Calculated properties

vdW-DF-cx gives C15 V2Ta an a-axis lattice constant of 7.056 angstrom. Measurements on V2Ta (Fd-3m) find a = 7.16 Å (MgCu2 type, neutron diffraction).

vdW-DF-cx gives CsSbS2 (P2_1/c) an a-axis lattice constant of 7.421 angstrom, a lattice parameter b of 9.737 angstrom, a c-axis length of 7.153 angstrom and a beta of 102.80 deg. When it is measured, a = 7.715, c = 7.059 Å (structure determination, on the paper's own axes).

r²SCAN+D3(BJ) predicts that ordered W0.25Mo0.75Se2 (P-6m2) (uniaxial strain ∥ [11-20]: +0.75%) has an a-axis lattice constant of 3.302 angstrom, a c-axis length of 26.03 angstrom, a ρ_calc of 7.422 g/cc, an avg. NN distance rNN of 2.524 angstrom, a shortest Mo–neighbor distance in the first coordination shell of 2.522 angstrom and a d_max from Mo to its first coordination shell of 2.529 angstrom.

PBE predicts that L12 FePt3 (Pm-3m) has an a-axis lattice constant of 3.905 angstrom. In the lab, FePt3 (Pm-3m) shows a = 3.858 Å (AuCu3 I type (L1_2)).